First-principles data

[PBEsol] anatase-type tin(IV) oxide, -1% uniaxial strain along [110]: static k value = 9.5; vs experiment: unstrained SnO2 (P42/mnm): static permittivity = 13 (298 K)
[PBE] ScAlN2 (R-3m, rhombohedral): static k value = 36.8
[PBE] rorisite (CaFCl) (P4/nmm), +2.4% biaxial strain in the (100) plane: static k value = 13.6
[PBE] argutite (germanium oxide), at 5 GPa: static k value = 14.3; vs experiment: GeO2 (P42/mnm) at ambient pressure: static permittivity = 14.5 (single crystal, in the basal plane, infrared reflectance)